Calculated properties

GdPd2Al3 (space group P6/mmm)
functional: PBE
shear modulus: 61 GPa
Young's modulus: 154 GPa

Mg1 Sc3 (space group No. 221)
functional: PBE
volume: 24 Å³ per atom

As2 Be1 Fe1 Rb1 (space group No. 131)
functional: r²SCAN+rVV10
density: 4.62 g/cm³
energy above competing phases: -21 meV/atom
cohesive energy: 3.57 eV/atom

Fe4 Mn1 Si3 (space group No. 229)
functional: PBE
net magnetic moment: 0.4 μB per atom
experiment: Fe4 Mn1 Si3 (alloy, P63/mcm): saturation moment per atom = 0.9523 μB (20 K, vibrating-sample magnetometry)

Ag1 Au1 Sn1 (space group No. 139)
functional: PET-OMAD-S (machine-learned potential)
lowest optical phonon at the zone centre (negative if imaginary): 40.95 cm⁻¹

Ce1 O4 Th1 (space group No. 166), temperature: 300
functional: PBEsol
share of the heat-carrying phonons' scattering that is by four-phonon collisions at 300 K by the Boltzmann equation in PBEsol: 3 %
free path beyond which half of the heat is carried at 300 K by the Boltzmann equation in PBEsol: 24.5 nm

Se3 Te1 Zn4 (space group No. 160)
functional: Stillinger-Weber (force field)
shear modulus (Hill average): 31.89 GPa
Young's modulus (Hill average): 83.90 GPa
elastic constant C11: 140.7 GPa
elastic constant C12: 63.38 GPa
elastic constant C13: 45.59 GPa
elastic constant C33: 104.2 GPa

rhombohedral GeTe, +2% equibiaxial strain in (11-20)
functional: RPBE
computed band gap: 0.5 eV
experiment: unstrained GeTe (R3m): optical gap = 0.8 eV (crystalline, approximate absorption edge, probably Burstein-shifted above the true gap)

Fe5 Li9 O14 (space group No. 2)
functional: r²SCAN+U
density: 3.93 g/cm³
energy above competing phases: 10 meV/atom

Ni2 Sc1 Si2 (space group No. 69)
functional: PBEsol
lattice constant a: 5.324 Å
lattice constant b: 5.334 Å
lattice constant c: 9.547 Å
density: 5.354 g/cm³
mean distance to the nearest neighbour: 2.382 Å
mean distance from Sc to its 16 nearest neighbours: 2.972 Å

S2 Ta1, freestanding sheet, bilayer, 180° twist, S on top of S
functional: r²SCAN+rVV10
density of states within about 0.2 eV of the Fermi level: 0.511 states/eV per atom

Ba1 Cu1 P2 Zn1 (space group No. 119), wavelength: 633, thickness: 10
functional: PBEsol
chroma C*: 3
share of sunlight that a flat surface absorbs: 59 %
share of daylight that a film 10 nm thick passes: 48 %
width of the hyperbolic range of photon energy: 0.00 eV

Li1 Mg1 Rh1 Zn1 (space group No. 216)
functional: PBEsol
density: 5.84 g/cm³
states at Fermi level: 0.32 per eV per atom

Cr3 Cs2 O12 Ti1 (space group No. 155)
functional: r2SCAN
density: 3.77 g/cm³
energy above competing phases: 29 meV/atom
cohesive energy: 4.97 eV/atom

Au6 Ca1 Ge2 (space group No. 123)
functional: r2SCAN
width of the hyperbolic range of photon energy: 0.00 eV
chroma C*: 3
lightness L*: 82
redness a*: 2
yellowness b*: 2
least plasma energy over polarisations: 5.23 eV

perovskite KMgF3 (space group Pm-3m)
functional: r2SCAN
volume: 13 Å³ per atom
experiment: volume = 12.67 Å³/atom (diffraction)